Calculated properties

crystal & symmetry & system & theory & remark & result & experimental value \\
\hline
tetragonal Ba$_{10}$As$_{4}$O$_{3}$ & I4/mmm & - & r2SCAN+rVV10 & - & permittivity at 633 nm (ε1) 7.4; permittivity at 633 nm (ε2) 1.4 & - \\
amorphous tellurium-oxygen (33.3 at.% Te and 66.7 at.% O) & - & substitutional vanadium impurity at the tellurium site & HSE06 hybrid DFT & this method failed its lab check; a learned potential made the glass; the carrier often lies away from the defect & standard deviation over sites of the transition level above valence band (-1/-2) 0.36 eV; standard deviation over sites of the transition level above valence band (0/-2) 0.25 eV & - \\
triclinic CuInSiTe$_{3}$Se & P1 & - & DFT (PBEsol) & without LO-TO splitting & highest zone-center phonon 362 cm-1 & - \\
CrIrBe4 & F-43m & - & r2SCAN meta-GGA & - & unscreened plasma energy of free electrons 3.79 eV; lowest plasmon 7.16 eV; sunlight absorbed by an opaque piece 52 %; daylight through a 10 nm film 23 %; mean interband ε2 from 800 to 2500 nm 15 & - \\
HoPd2Si & Pnma & - & r2SCAN meta-GGA & - & mean Bader charge (Ho) 1.67 e; mean Bader charge (Pd) -0.87 e; mean Bader charge (Si) 0.07 e & - \\
orthorhombic Co$_{2}$AlB$_{2}$ & Cmmm & (111) face & RPBE & on (111), nearest to B & barrier to splitting gaseous N2 in RPBE 1.90 eV; energy of N2's fragments side by side in RPBE -0.06 eV & - \\
hP12-WB2 & P63/mmc & - & r2SCAN meta-GGA & - & mean interband ε2 from 800 to 2500 nm 48 & - \\
tetragonal Na$_{2}$Sc$_{2}$Bi$_{2}$O & I4/mmm & - & HSE06 hybrid DFT & - & calculated band gap 0.00 eV & - \\
cubic ordered Mg$_{0.5}$Zn$_{0.5}$Ag & Fm$\bar{3}$m & - & r2SCAN meta-GGA & - & mean phonon frequency (Mg) 228 cm-1; mean phonon frequency (Ag) 89 cm-1; mean phonon frequency (Zn) 120 cm-1 & - \\
amorphous Si-Ca-O-N (cation ratio Si:Ca = 93:7, N/(N+O) = 0.18) & - & - & r2SCAN+rVV10 & a learned potential made the glass; this method failed its lab check; its conductivities tend to be low & Allen-Feldman thermal conductivity (100 K) 0.429 W/(m K); Allen-Feldman thermal conductivity (150 K) 0.617 W/(m K); Allen-Feldman thermal conductivity (200 K) 0.752 W/(m K); Allen-Feldman thermal conductivity (250 K) 0.852 W/(m K); Allen-Feldman thermal conductivity (400 K) 1.03 W/(m K); Allen-Feldman thermal conductivity (500 K) 1.10 W/(m K) & - \\
triclinic Ba$_{3}$Ni$_{6}$V$_{2}$O$_{8}$(AsO$_{4}$)$_{4}$ & P1 & - & r2SCAN+U & - & energy above hull 0.0 meV/atom; density 5.14 g/cm³ & - \\
triclinic Sn$_{3}$WO$_{6}$ & P1 & - & r2SCAN meta-GGA & - & bulk modulus 6 GPa & - \\
tetragonal Ni$_{2}$Pd$_{2}$SnSi & P4mm & - & r2SCAN meta-GGA & - & colour CIELAB (L*) 78; colour CIELAB (a*) -1; colour CIELAB (b*) 5; colour CIELAB (C*) 5 & - \\
Pnma NiSi(011) on P-3m1 PtSe2(0001) & - & - & r2SCAN+rVV10 & - & work of separation 0.99 J/m²; shortest distance across 2.36 Å; contact potential -0.12 eV & - \\
orthorhombic NaGaCl$_{4}$ & P2$_{1}$2$_{1}$2$_{1}$ & - & r2SCAN+rVV10 & - & elastic constant (C44) 6.9 GPa; elastic constant (C55) 8.9 GPa; elastic constant (C66) 7.9 GPa & - \\
hexagonal NbAu$_{2}$ & P6/mmm & - & WC & - & volume 17.0 Å³/atom & volume = 16.89 Å³/atom (diffraction) \\